Computed values

- TiSrF₄ (I4₁/amd): DFT-r2SCAN calculated density 4.31 g/cm³, energy relative to competing phases 98 meV per atom, cohesive energy (E_coh) 5.34 eV per atom
- GeSbAsTe (R3m): vdW-DF3-opt2 calculated density 5.90 g/cm³, density of states at the Fermi level 0.133 per eV per atom
- BeCuNiSi (P4/nmm): DFT-r2SCAN bulk modulus 185 GPa
- AcSBr(0001) slab (R3̄m): r2SCAN+rVV10 surface ionisation energy 6.44 eV
- GaPO4 (Cc): DFT-r2SCAN net magnetization 0.00 μB per atom
- CdLi₂Si (P2/m): DFT-r2SCAN bulk modulus 40 GPa
- TaTiCN (P3m1): DFT-PBEsol lowest optical-branch frequency at the BZ center (negative for an imaginary mode) 207.4 1/cm, phonon-limited basal-plane resistivity at 300 K 31.00 μΩ·cm, c-axis ρe-ph at 300 K 14.64 μΩ·cm, electron-phonon coupling strength λ 0.397, electron mean free path λ (300 K) 7.905 nm
- AlSb, at p = 6 GPa: PET-OMAD-S (machine-learned potential) average volume per atom 26.5 Å3/atom [experiment: AlSb (F-43m) at ambient pressure: volume = 28.86 Å³/atom (diffraction)]
- IrMgSr₂O₆ (C2/m): DFT-HSE06 calculated band gap Eg 1.54 eV
- MoCrLi₂O₄ (Imma): r2SCAN+U lowest Γ-point optical phonon frequency across both magnetic orders -50 1/cm
- AlBN₂ (P3m1): DFT (LDA) near-Fermi-level density of states (DOS, window half-width ≈ 0.4 eV) 0.236 states/eV per atom
- Al₂GaP₂N (I4̄m2): DFT-PBEsol lowest optical-branch frequency at the BZ center (negative for an imaginary mode) 103.3 1/cm, κl,avg (300 K) 25.84 W m⁻¹ K⁻¹, κL (⊥ c, 300 K) 30.08 W m⁻¹ K⁻¹, c-axis phonon thermal conductivity κph at T = 300 K 17.36 W m⁻¹ K⁻¹, directionally averaged lattice thermal conductivity at 300 K without isotope scattering 26.27 W m⁻¹ K⁻¹
- Cu₂La (P6/mmm): PET-OMat-S (machine-learned potential) bulk modulus 68 GPa
- B2 RuAl (Pm-3m), +1.6% uniaxial strain along [110], other dimensions held: DFT-PBEsol near-Fermi-level density of states (DOS, window half-width ≈ 0.2 eV) 0.788 states/eV per atom, Fermi velocity averaged over the Fermi surface 5.581 10⁵ m/s, polarization-averaged intraband plasma energy 7.794 eV, direction-averaged ρλ 5.563 10⁻¹⁶ Ω m², total energy per atom referenced to zero strain 4.001 meV per atom, applied uniaxial stress (σ > 0 for tension) 5.864 GPa
- BiNaRb₂Br₆ (Fm3̄m): r2SCAN+rVV10 average volume per atom 35.8 Å3/atom
- Al₂MgO₄ (R3m): DFT-r2SCAN bulk modulus 201 GPa [experiment: Al2MgO4 (Fd-3m): bulk modulus = 199 GPa (single crystal, 295 K, Brillouin scattering)]